With r²SCAN, we obtain for La4Bi2Te (I-42d) a density ρ of 7.76 g/cc, an energy relative to competing phases of 57 meV/atom, an E_coh of 4.47 eV per atom and a density of states at the Fermi level of 1.01 per eV per atom. Calculations on C10H12IN3 (P-1) with r2SCAN+rVV10 yield a d_NN(C–H) of 1.08 angstrom, a first-neighbor distance r(N–N) of 1.31 angstrom, a d_NN(C–N) of 1.37 angstrom and a d_NN(H–I) of 2.90 angstrom. Calculations on Ca₂YbSb₂ (P-3m1, #164) with r2SCAN+rVV10 yield a convex hull distance ΔE_hull of 87 meV/atom, an E_coh of 3.60 eV per atom, a density ρ of 5.06 g/cc and a formation energy E_f calculated with spin–orbit coupling (SOC) of -1.128 eV per atom. With r2SCAN+rVV10, we obtain for Cs₂CaZn₂S₄ (C2/m, #12) a zz component of the Cs electric-field-gradient tensor in its principal axis system of -7.75 ×10²¹ V/m², an EFG asymmetry parameter η at the Cs site of 0.26, a Cs quadrupolar coupling constant C_Q (absolute value) of 0.643 MHz, a highest NQR transition frequency for Cs of 0.137 MHz, a zz component of the Ca electric-field-gradient tensor in its principal axis system of 3.65 ×10²¹ V/m² and an EFG asymmetry parameter η at the Ca site of 0.07. With r²SCAN, we obtain for Fe₂SeS₃ (Pm, #6) (temperature: 600 K) a median free path of the heat carriers of 23 nm, a median group velocity v_g of the heat carriers of 3.8 km s⁻¹ and a median lifetime of heat-carrying phonons of 5.9 ps. With HSE, we obtain for Cu(NH₃)₂Br (C2/c, #15) a calculated electronic band gap of 3.50 eV. With r2SCAN shifted to the HSE06 gap + SOC, we obtain for K₄BaU₃O₁₂ (Im-3m, #229) a refractive index extrapolated to infinite wavelength of 1.92, an electronic dielectric constant of 3.69, a n at 589 nm of 1.97, an Abbe number V_d of 23, a direct-transition absorption onset at α = 1 × 10⁴ cm⁻¹ of 3.63 eV and a calculated absorption onset relative to the band gap of 0.29 eV. Calculations on a La-on-Ba substitution (La_Ba) in Ba₂Si₅N₈ (Pmn2₁, #31) (Wyckoff 2a (0, 0.12, 0), at the chemical potential limit that most favors the defect) with r2SCAN with HSE06 band edges (remark: further charges may be stable) yield an energy of defect formation with the Fermi level at the gap centre of -0.22 eV. With r2SCAN+rVV10, we obtain for C2/c Ta₂O₅(100)/Pmc2₁ InGaN₂(010) [wurtzite (10-10)] a work of separation W_sep of 1.28 J/m^2, a shortest interfacial contact distance of 2.12 angstrom and an interface dipole potential of 1.06 eV. Calculations on a Li-on-Sr substitution (Li_Sr) in Sr₉Cu₂Zn₄O₁₄ (C2/m, #12) (4i site at (0.19, 0, 0.07), under the growth conditions most favorable for the defect) with r2SCAN with HSE06 band edges (remark: further charges may be stable) yield an energy of defect formation with the Fermi level at the gap centre of 0.79 eV. Calculations on a C-on-N substitution (C_N) in CuSi₂N₃ (Cmc2₁, #36) with r2SCAN+rVV10, against HSE06's band edges yield an acceptor transition level of the dopant relative to the valence-band maximum of 1.66 eV and a distance of the deepest charge transition level from the closer band edge of 1.66 eV. With r²SCAN, we obtain for Y₄PtIn₃ (P4/mmm, #123) an optical dielectric constant (real part, 633 nm) of 0.72 and an imaginary part of the dielectric function at 633 nm of 18. Calculations on NbMo₃Se₇Te (P3m1, #156) (biaxial ε_∥ = -2%, (0001) plane) with r2SCAN+D3(BJ) yield a lattice constant a of 3.303 angstrom, a c lattice constant of 26.28 angstrom, a density ρ of 7.095 g/cc, an average nearest-neighbour interatomic distance of 2.547 angstrom, a minimum first-shell distance around Te of 2.696 angstrom and a distance from tellurium to the furthest atom in its first coordination sphere of 2.696 angstrom. Calculations on spinel CdCr₂Se₄ (Fd-3m, #227) with r²SCAN yield a lattice constant a of 10.806 angstrom. Measurements on CdCr2Se4 (Fd-3m) find a = 10.74 Å (cubic spinel, 300 K, X-ray diffraction). With r²SCAN, we obtain for La₄FeZn₃ (P4/mmm, #123) a 5d-projected electron count per La site in the occupied bands of 2.6, an occupied La 5d band centre relative to E_F of -1.59 eV, a 4f-projected electron count per La site in the occupied bands of 0.2, an occupied La 4f band centre relative to E_F of -0.97 eV, a 3d-projected electron count per Fe site in the occupied bands of 6.6 and an occupied Fe 3d band centre relative to E_F of -2.68 eV. Calculations on VRuP (F-43m, #216) with HSE yield a calculated electronic band gap of 1.14 eV.